When GaNaH3 [P21/c] is calculated with DFT-r2SCAN, the volume is 14.2 Å³/atom.
When HfScCsO4 [I-4] is calculated with DFT-r2SCAN, the density is 4.18 g/cm³, the energy above competing phases is 158 meV/atom and the cohesive energy is 6.40 eV/atom.
When AuCu3-type In3Y is calculated with rev-vdW-DF2, the volume is 24.3 Å³/atom. When it is measured, the volume is 24.33 Å³/atom (diffraction).
We ran r2SCAN+rVV10 on SnAg2Te3 [Cc] and found that its volume is 32.8 Å³/atom.
When Au3Cs3As2 [R-3m] is calculated with DFT-PBE, the energy above competing phases is -129 meV/atom.
We ran DFT-r2SCAN on Zn16S15Br [I-43m] and found that its density is 4.15 g/cm³, its energy above competing phases is 67 meV/atom, its cohesive energy is 3.06 eV/atom and its states at Fermi level is 0.10 per eV per atom.
When CrMg3N4 [Pmn21] is calculated with DFT-r2SCAN, the density is 3.14 g/cm³, the energy above competing phases is -48 meV/atom and the cohesive energy is 4.35 eV/atom.
We ran PBEsol with the coupling to phonons on IrTcB4 [Pmm2] and found that its Sommerfeld coefficient γ is 7.42 mJ/(mol K²).